First-principles data

SrO3 [Aea2], at 15 GPa
functional: MACE-MPA-0+D3(BJ) (machine-learned potential)
volume: 12 Å³/atom

Hf3Pt2S7Se3 [P3m1]
functional: r2SCAN+D3(BJ)
volume: 22 Å³/atom

WAu [Cmme]
functional: r2SCAN+SOC
volume: 17 Å³/atom

Ti4SnS5Se5 [P3m1]
functional: rVV10
volume: 22 Å³/atom

Cu2Au5Al [Pbam]
functional: r²SCAN
volume: 16 Å³/atom

SrIrFeGe2 [I-4m2]
functional: GGA-PBEsol
volume: 18 Å³/atom

SnGe3STe2Se [P1]
functional: GGA-PBEsol
volume: 25 Å³/atom

CuMnTeO4F2 [Pna21]
functional: r2SCAN+U
volume: 12 Å³/atom

TaVMn4 [F-43m]
functional: r²SCAN
volume: 14 Å³/atom

SbTeSe3 [P-1]
functional: r2SCAN+rVV10
volume: 31 Å³/atom

Y2FeRuC2 [Pmmm]
functional: r²SCAN
volume: 16 Å³/atom

Rb2Zn3GeP4 [C222]
functional: r²SCAN
volume: 23 Å³/atom

Sn4SSeTe2 [Pmm2]
functional: r2SCAN+SOC
volume: 30 Å³/atom

ZrTi6Sn4 [R-3m], -2% biaxial strain in the (0001) plane
functional: r²SCAN
volume: 19 Å³/atom

MgSO4 [Pmn2_1]
functional: HSE06
volume: 11 Å³/atom
expt.: MgSO4 (Pnma): volume 11.30 Å³/atom (4 K, diffraction)

C6H10N2S2 [C2/c]
functional: r2SCAN+rVV10
volume: 10 Å³/atom
expt.: volume 10.29 Å³/atom (293 K, diffraction)

LaZr2 [Cmcm]
functional: r²SCAN
volume: 28 Å³/atom

RhSb2 [P2_1/c]
functional: N12
volume: 21 Å³/atom
expt.: volume 21.58 Å³/atom (diffraction)

Ga2Al3P3As2 [R3m]
functional: GFN1-xTB (tight binding)
volume: 22 Å³/atom

Mg2SnS4 [P-3m1]
functional: LDA
volume: 21 Å³/atom

Rb3(SO4)F [I4/mcm]
functional: r²SCAN
volume: 18 Å³/atom

Ca2BiMnO6 [Cmc2_1]
functional: r2SCAN+U
volume: 14 Å³/atom

Ca4BiSbO [I4/mmm], random alloy
functional: r2SCAN+rVV10
volume: 26 Å³/atom

Mg2Y2Au2AgZn [P-4m2]
functional: GGA-PBEsol
volume: 20 Å³/atom

Ru2CoNiAl4 [P4/mmm]
functional: MACE-MPA-0 (machine-learned potential)
volume: 13 Å³/atom

Cu5Bi [C2/m]
functional: r²SCAN
volume: 14 Å³/atom

CaNb(BO3)2 [R-3]
functional: r²SCAN
volume: 11 Å³/atom

Co2Cu3 [R-3m]
functional: r2SCAN+rVV10
volume: 11 Å³/atom

W3SiN5 [R3m]
functional: r²SCAN
volume: 10 Å³/atom

AgLiCdSiSe2S2 [P1]
functional: optB86b-vdW
volume: 23 Å³/atom

Sr5P2O2 [P4/mmm]
functional: r²SCAN
volume: 26 Å³/atom

C5H16N2O10Te2V2 [P-1]
functional: r2SCAN+U+rVV10
volume: 10 Å³/atom
expt.: volume 10.32 Å³/atom (100 K, diffraction)